DFT results

[PBEsol+DMFT at 600 K, paramagnetic] SrRuN (P42/mmc), double counting: following, bands: pbesol, kelvin: 600: energy gap from paramagnetic DMFT = 0.0 eV, m*/m_band (DMFT) = 1.33, DMFT Sommerfeld coefficient per mole of formula units = 5.6 mJ/(mol K²), largest dynamically screened local magnetic moment along a single axis in the paramagnetic phase (DMFT) = 0.27 μ_B, maximum instantaneous local moment along a single axis (DMFT) = 1.56 μ_B
[r2SCAN+DMFT at 600 K with a fixed double counting, paramagnetic] CrB2 (R-3m), double counting: fixed, bands: r2scan, kelvin: 600: energy gap from paramagnetic DMFT = 0.0 eV, largest dynamically screened local magnetic moment along a single axis in the paramagnetic phase (DMFT) = 1.05 μ_B, maximum instantaneous local moment along a single axis (DMFT) = 2.12 μ_B [experiment: CrB2 (P6/mmm): band gap = 0 eV (a metal, no gap)]